| Crystal | Space group | Case | measured | Functional | Remark | Result |
|---|---|---|---|---|---|---|
| NaBP₂O₇ | P2₁/c, no. 14 | - | - | r2SCAN+rVV10 | - | total magnetic moment per atom 0.00 μB/atom |
| NaCl-type scandium arsenide | - | - | volume = 20.39 Å³/atom (diffraction) | MACE-MPA-0 (machine-learned potential) | - | V/N 20.7 Å³ per atom |
| Ba incorporated in a 30-nanometer Ga₁₇In₁₉N₃₆ film | - | - | - | VASP (PBE+U) | - | defect energy level relative to the valence band maximum 1.027 eV; energy barrier for electron capture 0.00491 eV; log10 of the Shockley–Read–Hall lifetime -9.99 s |
| LiAu₂Ga | Fm3̄m, no. 225 | - | - | r²SCAN | - | calculated density 12.60 g/cm^3; cohesive energy Ec 3.23 eV per atom; N(EF) 0.25 per eV per atom |
| Rb₅NaP₂ | P6̄m2, no. 187 | - | - | LAK | - | calculated density 2.90 g/cm^3 |
| TlCdF3 | Pm-3m | - | - | rev-vdW-DF2 | - | ΔHf -2.09 eV per atom |
| MgSn5O6 | Pm | sheet, 2 layers | - | PBE+D3(BJ) | - | energy of cleavage 0.50 J/m² |
| Cs3IO4 | I-43m | - | - | r²SCAN | - | calculated density 4.61 g/cm^3; energy relative to competing phases 316 meV atom⁻¹; cohesive energy Ec 2.81 eV per atom |
| tetragonal perovskite PTO | - | (001) plane strained biaxially by +2.4%, remaining dimensions unchanged | - | GW (G0W0 from PBE) | - | theoretical minimum direct band gap 3.958 eV |
| CaZn₅ | P6/mmm, no. 191 | in the unit cell of CaPd₅ | - | GGA-PBEsol | - | average distance from each atom to its closest neighbor 2.708 Å; mean distance between the Zn site and its first-shell neighbors 2.653 Å |
| AcScSe₂S | Cmcm, no. 63 | - | - | r²SCAN | - | dominant Raman peak position (shifts > 50 cm⁻¹) 233 1/cm; dS/dΩ of the strongest Raman line with ω > 50 cm⁻¹ 536.2 10⁻⁹ per cm and steradian; combined scattering efficiency of all Raman peaks above 50 cm⁻¹ (longitudinal optical phonons omitted) 1390.2 10⁻⁹ per cm and steradian; area of the most intense Raman band as a percentage of the total spectral area 39 %; frequency of the highest optical mode at q = 0 neglecting LO–TO splitting 314 1/cm |
| BaBe2As2 | P-3m1 | - | - | r²SCAN | - | theoretical Eg^dir 0.81 eV |
| HfWCN | P3m1, no. 156 | in the unit cell of NbWCN | - | GGA-PBEsol | - | average distance from each atom to its closest neighbor 2.173 Å; avg. NN distance at the Hf site (6 neighbors) 2.275 Å |
| KLuO2 | P63/mmc | - | - | GGA-PBE | - | theoretical energy band gap 3.55 eV |
| BaEuTi₂O₆ | P4/mmm, no. 123 | - | - | MACE-MPA-0 (machine-learned potential) | - | bulk modulus B 175 GPa |
| Cu2O | Pn-3m | - | band gap = 2.17 eV (cuprite, single crystal, 1.2 K, optical absorption) | HSE06 | - | theoretical energy band gap 1.76 eV |
| MgNi2B2 | I4/mmm | - | - | phonons alone in r2SCAN, at 300 K | - | electronic mean free path ℓ at T = 300 K calculated with r²SCAN 6.0 nm |
| Bi2Ta3S6 | P-62m | - | - | r²SCAN | - | ΔHf -1.02 eV per atom |
| K₂P₂O₅F₂ | C2/c, no. 15 | - | - | r2SCAN+rVV10 | without LO-TO splitting | maximum zone-center phonon frequency (no LO-TO splitting) 1287 1/cm |
| MnOBr | Pmmn, no. 59 | - | - | r2SCAN+rVV10 | - | E_exf 17.4 meV/Å^2 |
| Na₃YBr₆ (sodium yttrium bromide) | C2/m, no. 12 | - | - | GGA-PBE | - | ΔHf -1.71 eV per atom |
| Al₂SeS | R3m, no. 160 | - | - | optB88-vdW | - | ΔHf -0.92 eV per atom |
| VNb₂CN₂ | P6̄m2, no. 187 | - | - | GGA-PBEsol | - | bulk modulus B 317 GPa |
| alpha-gallium germanium telluride | - | - | - | r2SCAN+D4 | - | total magnetic moment per atom 0.00 μB/atom |
| Rb₂Na₅CaH₄ | P4/mmm, no. 123 | - | - | phonons alone in r2SCAN, at 300 K | - | electronic mean free path ℓ at T = 300 K calculated with r²SCAN 19.8 nm |
| rock salt vanadium monocarbide | - | - | density = 5.8 g/cm³ (NaCl type, X-ray density), cohesive energy = 6.93 eV per atom (NaCl type) | r²SCAN | - | calculated density 5.87 g/cm^3; energy relative to competing phases 72 meV atom⁻¹; cohesive energy Ec 6.68 eV per atom; N(EF) 0.54 per eV per atom |
| CaCuF₄ | I4/mcm, no. 140 | - | - | r2SCAN+rVV10 | - | bulk modulus B 92 GPa |
| LiSr₂ScSi₂ | Pmc2₁, no. 26 | - | - | HSE06 | - | theoretical energy band gap 0.82 eV |
| Pt (platinum) | - | - | volume = 15.09 Å³/atom (diffraction) | GGA-PBEsol | - | V/N 15.0 Å³ per atom |
| FeS | R32 | - | - | r²SCAN | - | total magnetic moment per atom 0.00 μB/atom |
| rutile stannic oxide | - | -1% biaxial strain parallel to (001) | unstrained SnO2 (rutile, P42/mnm): band gap = 3.8 eV (powder, UV-vis-NIR diffuse reflectance) | HSE06+D3(BJ) | - | theoretical minimum direct band gap 2.862 eV |
| rock salt niobium monocarbide | Fm3̄m, no. 225 | (001) plane strained biaxially by +1.6%, remaining dimensions unchanged | - | r²SCAN | - | ab-plane ρ × λ 7.310 10⁻¹⁶ Ω m²; ρλ product along [001] 7.298 10⁻¹⁶ Ω m²; ΔE vs. the undeformed cell 13.17 meV atom⁻¹; mean biaxial stress (tension positive) 11.26 GPa |